First-principles data

Compound; Space group; System; expt.; Theory; Result
Na3NbO4; C2, #5; -; Na3NbO4 (C2/m): volume 12.16 Å³/atom (20 K, diffraction); r2SCAN+rVV10; atomic volume 12.1 Å³/atom
CsCl-type TlBr; Pm-3m, #221; -; formation enthalpy -41.4 kcal/mol (single crystal, 298 K); DFT (PBE); ΔEf -0.84 eV per atom
ordered Ba0.5Sr0.5Cl2; P4/mmm, #123; -; -; HSE06@PBE; calculated bandgap energy 6.50 eV
LiLaTiO4; Ama2, #40; -; -; r2SCAN meta-GGA; "density 4.61 g/cm³; cohesion energy 6.34 eV per atom"
SrOs2O6; R32, #155; -; -; r2SCAN linear response, Monte Carlo; T_N (linear response) 822 K
TlAuS2; Pmmm, #47; -; -; r2SCAN meta-GGA; ΔEf -0.23 eV per atom
NiCoF6; P21/c; -; -; r2SCAN+U; ΔEf -1.97 eV per atom
Cu2PdO2; Cmmm; -; -; HSE06 hybrid DFT; "calculated Eg (direct) 2.20 eV; density 5.09 g/cm³; energy above the lowest-energy combination of other phases 113 meV per atom"
AlBPSb; P3m1, #156; -; -; DFT-LDA; harmonic mean of the directional hole effective masses 0.287 mₑ
Rb2LuBr4Cl; P4/mmm, #123; -; -; DFT (PBE); "density 3.58 g/cm³; energy above the lowest-energy combination of other phases -4 meV per atom; cohesion energy 3.49 eV per atom"
Sc2Co3Si5; C2/c, #15; interstitial H (H_i); -; r2SCAN meta-GGA; "binding energy for single-H insertion -0.42 eV; ΔV on adding one H atom 2.3 Å^3; ΔM_tot of the cell on adding one H atom 0.05 Bohr magnetons"
GdVB4; P6/mmm, #191; -; -; r2SCAN meta-GGA; "elastic shear modulus 211.3 GPa; modulus of elasticity 477 GPa"
Ta2NbC3; I4/mmm, #139; substitutional P impurity at the C site (P_C) (next to 4 Nb and 2 Ta), 1 out of 15; -; DFT (PBEsol); substitution energy E_sub 1.62 eV
PbFeF7; C2/m, #12; transition: Néel; -; PBE force theorem, mean field; MFA Néel temperature from force-theorem Jij 188 K
CaAlSiH; P3m1, #156; -; -; r2SCAN meta-GGA; total magnetic moment per atom 0.00 Bohr magnetons per atom
GaGeTe; R-3m, #166; temperature: 600, doping: 20; -; r2SCAN meta-GGA; calculated signed energy gap Eg including SOC (negative for overlapping bands) 0.45 eV
TlSe-type TlInS2; -; -; -; DFT (PBEsol); min. optical phonon freq. at Γ (imag. as negative) 12.95 cm^-1
LiAgTe; P4/nmm; -; -; HSE06 hybrid DFT; calculated Eg (direct) 1.42 eV
IrRu5; P-6m2, #187; -; -; DFT (PBEsol); "near-Fermi-level density of states (DOS, window half-width ≈ 0.2 eV) 0.807 states/eV per atom; ħω_p (directional average) 8.202 eV; ab-plane unscreened plasma frequency 8.295 eV; unscreened plasma frequency along c 8.013 eV; ρ × λ (directional average) 5.024 10⁻¹⁶ Ω m²; in-plane ρλ product 5.058 10⁻¹⁶ Ω m²"
LaAuSi; Imma; -; -; r2SCAN meta-GGA; "density 8.67 g/cm³; energy above the lowest-energy combination of other phases 74 meV per atom; cohesion energy 4.87 eV per atom; Fermi-level density of states 0.49 per eV per atom"
SrTiSiO5; C2/c; -; -; r2SCAN meta-GGA; static relative permittivity 71.2
NbNi2ZnSb2; I-42d, #122; -; -; r2SCAN meta-GGA; "density 8.18 g/cm³; cohesion energy 3.98 eV per atom; Fermi-level density of states 0.79 per eV per atom"
KBi; Pmma, #51; -; -; r2SCAN meta-GGA; "optical transmission window width above the lowest-energy plasmon 0.00 eV; energy width of the hyperbolic regime 1.40 eV; CIELAB chroma 2; CIE 1976 lightness (L*) 79; redness (a*) -1; CIELAB b* 2"
CsPaO3; Pm-3m, #221; (100) surface plane; -; r2SCAN meta-GGA; surface ionisation energy 4.21 eV
NaCd4As3; R-3m, #166; element: Na; -; PET-MAD, harmonic, on a structure that the potential relaxed and DFT didn't; "wavenumber of the lowest-lying q = 0 optical phonon computed with an ML potential (negative for an unstable mode) 33 cm^-1; MLIP highest zone-center phonon frequency without the non-analytical correction 185 cm^-1; MLIP-predicted frequency of the softest cell-doubling mode (negative for an unstable mode) -11 cm^-1; frequency of the most unstable phonon mode with a machine-learned interatomic potential (negative, or 0 if all modes are stable) -11 cm^-1; highest phonon frequency from a machine-learned interatomic potential 206 cm^-1"
Na4CuO4; P-1; -; -; r2SCAN meta-GGA; ΔEf -1.18 eV per atom
Bi2Te2S; R3m, #160; temperature: 300; -; Boltzmann equation in PET-MAD (on a structure that the potential relaxed and DFT didn't); phonon MFP at 50% of cumulative κL at 300 K from the Boltzmann transport equation with an MLIP 18.4 nm
MgHg2ZnTe4; Pmm2, #25; -; -; DFT (PBE); harmonic mean of the directional hole effective masses 0.114 mₑ
Ga3NAs2; P3m1, #156; (11-20) surface plane, film 5.6 angstroms in thickness; -; DFT-LDA; "average nearest-neighbor distance 2.159 angstrom; film thickness t from the outermost nuclear positions 4.532 angstrom; separation of the closest pair of atoms 1.855 angstrom"
β-HgS; F-43m, #216; -; C11 81.3 GPa (cubic), C12 62.2 GPa (cubic), C44 26.4 GPa (β, 300 K); PET-OMAD-S (machine-learned potential); "arithmetic mean of the Voigt and Reuss shear moduli 14.14 GPa; isotropic Young's modulus in the Voigt–Reuss–Hill (VRH) scheme 39.27 GPa; C11 67.61 GPa; C12 53.82 GPa; C44 22.79 GPa; Poisson's ratio (Voigt–Reuss–Hill average) 0.388"
Ba2H3Br; P-3m1, #164; -; -; r2SCAN+rVV10; "m*_DOS,e 1.25 mₑ; smallest principal value of the conduction-band effective mass tensor 0.43 mₑ; m*e along the heaviest axis 0.59 mₑ; interband spacing to the next-higher band at the electron band edge 1.13 eV; density of states effective mass of holes mdh 0.98 mₑ; minimum eigenvalue of the hole effective-mass tensor 0.32 mₑ"
face-centered cubic Al; -; -; volume 16.41 Å³/atom (diffraction); PET-MAD-S 1.6 (machine-learned potential); atomic volume 15.9 Å³/atom